First-principles data

compound	space group	system	method	remark	result	observed
C16H30Cl4N4O2U	P-1	-	r2SCAN with spin–orbit coupling	-	VB spin splitting 0.00 meV; spin-splitting parameter α of the valence band 0.00 eV Å; spin-orbit-induced spin splitting in the conduction band 0.00 meV; SOC-induced spin-splitting parameter α (conduction band) 0.00 eV Å	-
B1 Li3 O8 P2	P-1	-	DFT (r2SCAN)	-	stiffness matrix element C45 -6.2 GPa; stiffness matrix element C46 5.0 GPa; stiffness matrix element C56 -0.8 GPa	-
C1 Co1 Y1	P4/mmm	-	DFT (r2SCAN)	-	real relative permittivity (n² − k²) at 633 nm -0.18; ε″(633 nm) 16	-
Al1 Co2	P-3m1	-	DFT (r2SCAN)	-	largest local moment 2.23 Bohr magnetons; magnetisation μ_0M 0.97 T; modulus of the electron spin polarization P(E_F) 22 %; magnetic energy difference ΔE = E_other − E_FM (lowest-energy other order) 59 meV per magnetic atom	-
In1 O3 Ta1	R-3	-	r2SCAN+rVV10	-	exfoliation energy 18.12 meV/Å^2	-
Hf3 N4 U1	R-3m	-	DFT (r2SCAN)	-	modulus of rigidity (G) 157 GPa; E 390 GPa	-
MgAu7Al2	I4/mmm	-	DFT (r2SCAN)	-	electron occupation of the 5d subshell per gold atom 9.7; band center ε_5d − E_F of occupied Au states -4.97 eV; electron occupation of the 3p subshell per aluminum atom 2.5; band center ε_3p − E_F of occupied Al states -4.21 eV	-
Cd1 In2 S6 Se2 Sn2	Imm2	-	r2SCAN+rVV10	-	compression modulus 57 GPa	-
CuZn2InSe4	I-42m	-	DFT (r2SCAN)	-	electron occupation of the 3d subshell per copper atom 9.8; normalized first moment of the occupied Cu 3d projected density of states about the VBM -1.40 eV; electron occupation of the 3d subshell per zinc atom 10; normalized first moment of the occupied Zn 3d projected density of states about the VBM -7.11 eV; electron occupation of the 5s subshell per indium atom 1.0; normalized first moment of the occupied In 5s projected density of states about the VBM -6.72 eV	-
B1 Be2 F1 O3	Pbca	-	DFT (r2SCAN)	-	total magnetic moment per atom 0.00 μB/atom	-
Ge1 Pt8 Si2	C2/m	-	DFT (r2SCAN)	-	stiffness matrix element C46 -35.6 GPa	-
Ag2 Pt1 Zn6	C2/c	-	DFT (r2SCAN)	-	calculated band gap with SOC 0.00 eV	-
AgCu4F7	Imm2	-	DFT (r2SCAN)	-	compression modulus 58 GPa	-
B4 Fe1 Mn3(100) surface	Pm	outermost layer MnB, subsurface MnB and FeB and, on the other side, outermost layer MnB, subsurface FeB	DFT (r2SCAN)	-	average surface energy of the two slab faces 2.86 J m-2; mean direction-averaged surface stress (tensile positive) 2.4 N/m	-
AuIn2Te4	P3m1	-	r2SCAN+rVV10	-	400–700 nm absorption cross section per volume of a sphere in water in the small-particle limit 11 μm²/μm³; 700–1350 nm absorption cross section per volume of a sphere in water in the small-particle limit 7.5 μm²/μm³	-
ordered Hf0.5Zr0.5Se0.5S2.5	Pm	at 600 K	r2SCAN+rVV10	-	phonon frequency below which 50% of the heat is carried 51 cm-1; phonon frequency below which 90% of the heat is carried 129 cm-1	-
VRh6Zn5	Cmmm	-	DFT (r2SCAN)	-	DOS(E_F) 0.44 per eV per atom	-
As3 Ga3 In1 N1	Pmm2	-	PET-OMat-S (machine-learned potential)	-	frequency of the lowest Γ-point optical mode (negative values denote imaginary frequencies) 49.73 cm-1	-
Dy1 Se6 Tb2 Tl3	C2/m	-	r2SCAN+rVV10 shifted to the HSE06 gap	4f levels left out	calculated excess of the optical onset over the energy gap 1.12 eV; direct absorption onset at α = 10 μm⁻¹ 3.43 eV; direct absorption coefficient at 589 nm 0.00 per μm; ideal solar conversion efficiency of a 0.5 micron thick PV cell without phonon-assisted absorption 3.9 %	-
CaBr2·6H2O	P321	N_O, site 3e at 0.3 0 0, in the growth that favours it most	r2SCAN+rVV10 with HSE06 band edges	-	defect formation energy of the +1 charge state for E_F at the valence band edge 1.84 eV; defect formation energy of the 0 charge state for E_F at the valence band edge 3.19 eV; defect formation energy of the -1 charge state for E_F at the valence band edge 4.76 eV	-
Al3 Au2 Hf1 Pt1 Zr2	Amm2	-	SevenNet-0 (machine-learned potential)	-	enthalpy of formation -0.77 eV per atom	-
MgGeAs2(100) grown on AlInN2(100) [wurtzite (11-20)]	-	-	r2SCAN+rVV10	-	W_sep 1.61 J m-2; shortest nearest-neighbor distance across the interface 1.93 Å; interfacial dipole 1.46 eV	-
MoP2	C2/m	-	optB86b-vdW	-	density of states within about 0.2 eV of the Fermi energy 0.246 states/eV per atom	-
Al1 Be2 Co1 Lu2 O8	P21/c	-	DFT (r2SCAN)	-	calculated bandgap energy 2.13 eV	-
Li1 Nb1 O3	P4mm	-	DFT (PBEsol)	-	calculated bandgap energy 1.84 eV	Li1 Nb1 O3 (R3c): optical gap = 3.78 eV (single crystal, indirect, non-reduced crystal, optical absorption)
thoreaulite (SnTa2O6)	-	-	r2SCAN+rVV10	-	cell volume per atom 12.8 A^3/atom	SnTa2O6 (Cc): volume = 12.85 Å³/atom (diffraction)
Ga2 Mn1 V1	P4/mmm	-	DFT (r2SCAN)	-	magnetisation μ_0M 0.51 T; DOS spin polarization at E_F 16 %	-
Ag5 Au4 In4 Ni3	P-43m	-	DFT (LDA)	-	density of states within about 0.4 eV of the Fermi energy 0.418 states/eV per atom	-
Co2 Cr1 Mn1	I4/mmm	-	DFT (r2SCAN)	-	minimum Co–Co interatomic distance 2.49 Å; nearest-neighbour Cr–Mn distance 2.49 Å	-
Sc5Zn2Sn	I4/mcm	-	DFT (r2SCAN)	metallic, and in good metals electrons carry most of the heat	B/G ratio 1.59; longitudinal sound velocity 5.46 km/s; v_t 3.19 km/s; mean sound velocity v_m 3.54 km/s; Debye temperature θ_D 380 K; lower limit of lattice thermal conductivity 0.86 W/(m·K)	-
Cu2 S2 Se1 Si1	Imm2	at 300 K	DFT (r2SCAN)	-	phononic part of the thermal conductivity for heat flow along the crystallographic a axis 6.2 W/(m·K); lattice thermal conductivity κ_l in the b direction 4.5 W/(m·K); lattice thermal conductivity κ_l in the c direction 4.1 W/(m·K)	-
Cd1 Hg1 Se3 Zn1	Cm	-	DD-r2SCANH	-	calculated bandgap energy 1.22 eV	-